## InNbO<sub>3</sub> (R3m)
r2SCAN meta-GGA results
cell volume per atom: 13.7 Å3/atom

## H4SnP2F2 (C2/m), -3% biaxial strain in the (001) plane
DFT-LDA results
cell volume per atom: 13.0 Å3/atom

## ordered Ag<sub>2</sub>HgSi<sub>0.5</sub>Ge<sub>0.5</sub>STe<sub>3</sub> (Cm)
PET-OMat-S (machine-learned potential) results
cell volume per atom: 30.7 Å3/atom

## BaGa<sub>4</sub>Se<sub>7</sub> (Pc)
AM05 results
cell volume per atom: 26.6 Å3/atom
expt.: volume 26.01 Å³/atom (93 K, diffraction)

## CaGeSe<sub>2</sub> (Pmn2<sub>1</sub>)
r2SCAN+rVV10 results
cell volume per atom: 24.5 Å3/atom

## Fe<sub>3</sub>Pt<sub>4</sub>Cu<sub>2</sub> (C2/m)
r2SCAN meta-GGA results
cell volume per atom: 13.6 Å3/atom

## ordered Sn<sub>0.5</sub>Si<sub>0.5</sub>O<sub>2</sub> (P222<sub>1</sub>)
HSE06 hybrid DFT results
cell volume per atom: 18.4 Å3/atom

## AmI<sub>3</sub> (Cmcm)
r2SCAN+rVV10 results
cell volume per atom: 37.4 Å3/atom

## delta-Y2S3 (P21/m)
r2SCAN0 results
cell volume per atom: 23.8 Å3/atom
expt.: volume 23.57 Å³/atom (293 K, diffraction)

## BiRuO4 (P21/c)
r2SCAN meta-GGA results
cell volume per atom: 12.6 Å3/atom

## TiCrC2 (R3m)
r2SCAN+rVV10 results
cell volume per atom: 9.2 Å3/atom

## Zr2Ir3Pt3 (Pmmm)
r2SCAN meta-GGA results
cell volume per atom: 15.8 Å3/atom